La6As2PTe3 [No. 12] was studied in r2SCAN+rVV10, where its normalized first moment of the occupied Te 5p projected density of states about E_F equals -3.58 eV.
Within MACE-MPA-0 (machine-learned potential), alpha-Ta2C [P-3m1] (+0.8% biaxial strain in the (11-20) plane) is found to have a lowest zone-centre optic mode frequency (negative when imaginary) of 108.1 1/cm.
C12H10CrO3S [No. 4] was studied in r2SCAN+rVV10, where its EFG tensor eigenvalue V_zz for Cr equals 3.59 ×10²¹ V/m², its electric field gradient asymmetry η at the chromium nucleus equals 0.26, its Cr quadrupolar coupling magnitude equals 13.0 MHz, its highest Cr NQR frequency equals 6.58 MHz, its EFG tensor eigenvalue V_zz for S equals -28.0 ×10²¹ V/m² and its electric field gradient asymmetry η at the sulfur nucleus equals 0.61.
IrCuBi2O8 [No. 65] was studied in r2SCAN meta-GGA, where its average on-site harmonic force constant for bismuth equals 292 N/m, its average on-site harmonic force constant for copper equals 159 N/m, its average on-site harmonic force constant for iridium equals 560 N/m and its average on-site harmonic force constant for oxygen equals 167 N/m.
GaInRh [No. 62] was studied in r2SCAN meta-GGA, where its EFG tensor eigenvalue V_zz for Ga equals -5.06 ×10²¹ V/m², its electric field gradient asymmetry η at the gallium nucleus equals 0.66, its Ga quadrupolar coupling magnitude equals 20.9 MHz and its highest Ga NQR frequency equals 11.2 MHz.
ZrGe2 [Cmcm] was studied in DFT (PBEsol), where its average volume per atom equals 17.8 Å^3/atom. Measurements on it find a volume of 17.78 Å³/atom (diffraction).
Within r2SCAN + SOC, SnCrF4 [No. 15] is found to have an orbital contribution to the Cr magnetic moment with spins oriented along [0.53 0 1] of -0.036 μ_B.
Within r2SCAN+U, CrAlLi4O6 [No. 5] is found to have an enthalpy of formation of -2.40 eV per atom.
A neutral Co-on-P antisite defect in CoP2O7 [No. 5] (30 atoms/cell) was studied in r2SCAN meta-GGA, where its mean radial shift ⟨Δr⟩ of the defect's first neighbours (negative if inward) equals 0.186 angstrom and its maximum change in position of a host atom equals 0.271 angstrom.
Al2Ca3N4 [No. 52] was studied in r2SCAN meta-GGA, where its Bader volume averaged over Ca sites equals 12.7 Å3, its Bader volume averaged over Al sites equals 3.9 Å3 and its Bader volume averaged over N sites equals 19.4 Å3.
Within rVV10+SOC, the (010) face of ReUB4 [No. 65] (slab thickness = 13.9 Å) is found to have an E_vac − E_F of 3.48 eV.
Within BEEF-vdW, Pd6IrCo5 [No. 8] (far configuration) (remark: doubtful: it includes the strain energy of another functional's geometry) is found to have a pairwise interaction energy ΔE_int (positive = repulsive) of 0.282 eV.
a crystalline YZrN2 gate electrode on a-Al2O3, interfacial oxygen 4.5 nm⁻² was studied in r2SCAN meta-GGA (remark: a learned potential made the glass; this method failed its lab check), where its effective work function equals 4.458 eV.
Within r2SCAN meta-GGA, a Pb-for-Al substitution in Al2Sr3As4 [No. 15] (substitution level 1/8) is found to have a M_tot per cell of 1 μ_B and a largest on-site spin moment of 0.107 μ_B.
Within r2SCAN meta-GGA, Sc20Si12C [No. 10] is found to have a bulk modulus B_0 of 93 GPa.
C23H13Cl2NO [No. 2] was studied in r2SCAN+rVV10, where its enthalpy of formation equals -0.05 eV per atom.
Within r2SCAN meta-GGA, PbZnF6 [No. 148] (remark: doubtful: it includes the strain energy of another functional's geometry) is found to have an enthalpy of formation of -2.29 eV per atom.
amorphous Ta2O5-Ga2O3-BaO (24.6 mol% BaO and 16.7 mol% Ga2O3, balance Ta2O5) was studied in r2SCAN+rVV10 (remark: a learned potential made the glass), where its constant-volume specific heat (harmonic approximation, 100 K) equals 0.141 J/g·K, its constant-volume specific heat (harmonic approximation, 150 K) equals 0.201 J/g·K, its constant-volume specific heat (harmonic approximation, 200 K) equals 0.247 J/g·K, its constant-volume specific heat (harmonic approximation, 250 K) equals 0.282 J/g·K, its constant-volume specific heat (harmonic approximation, 300 K) equals 0.309 J/g·K and its constant-volume specific heat (harmonic approximation, 400 K) equals 0.344 J/g·K.
C6H12Se2 [No. 2] (P = 1.5 GPa) was studied in HSE06+D3, where its calculated VBM–CBM gap equals 2.64 eV.
Within r2SCAN meta-GGA, Sc2PtZn3 [Fmmm] is found to have an average volume per atom of 16.9 Å^3/atom.
Sn4PtPd2 [No. 12] was studied in r2SCAN meta-GGA, where its Pt-site bond length averaged over the 8 nearest neighbours equals 2.780 angstrom.
Within HSE06 hybrid DFT, In15PtSe16S8 [No. 8] is found to have a calculated VBM–CBM gap of 1.42 eV.
Within r2SCAN meta-GGA, LaZnSi2 [P21/m] (-0.75% uniaxial strain along [100]) is found to have a density of electronic states g(E) within roughly 0.2 eV on either side of the Fermi level of 0.328 states/eV per atom, an E(ε) − E(0) of 0.298 meV per atom and a tension-positive uniaxial stress of -0.541 GPa.
Within r2SCAN+rVV10, C15H13NO4 [No. 2] is found to have an average volume per atom of 8.8 Å^3/atom.
Ti5Si [No. 189] was studied in r2SCAN meta-GGA, where its bare Drude plasma energy equals 2.70 eV, its lowest bare plasma energy over all polarisations equals 2.45 eV, its lowest plasmon energy ħω_pl equals 17.47 eV, its solar-weighted absorptance of an optically thick sample equals 40 %, its luminous transmittance of a 10 nm thick film equals 18 % and its energy width ΔE of the hyperbolic window equals 0.00 eV.
Within r2SCAN shifted to the HSE06 gap, OsRbTeO6 [No. 149] is found to have an ordinary refractive index at 589 nm of 2.56 and a refractive index n in the crystallographic c direction at λ = 589 nm of 1.85.
NbS2 [No. 194] was studied in r2SCAN+D3(BJ), where its lowest zone-centre optic mode frequency (negative when imaginary) equals 25.32 1/cm.
Sr2IrAuN [P4/mmm] was studied in r2SCAN meta-GGA, where its imaginary dielectric function ε_2 (interband only) at 3 eV equals 6.7 and its imaginary dielectric function ε_2 (interband only) at 5 eV equals 3.5.
Within HSE06 hybrid DFT, BeO [No. 225] is found to have a calculated VBM–CBM gap of 10.30 eV. In experiments on BeO (wurtzite, P63mc), the band gap is 10.6 eV.
Within r2SCAN meta-GGA, the (10-11) face of NiCr3S6O24 [No. 146] (terminated by 2 O, with SO beneath) is found to have an E_vac − E_F of 7.66 eV.
Within HSE06, corrected for spin-orbit coupling, Cr2HgS4 [No. 227] is found to have an enthalpy of formation of -0.87 eV per atom.
Pt6TiHf2Mg3 [No. 139] was studied in r2SCAN meta-GGA, where its modulus of rigidity equals 42 GPa and its modulus of elasticity in tension equals 116 GPa.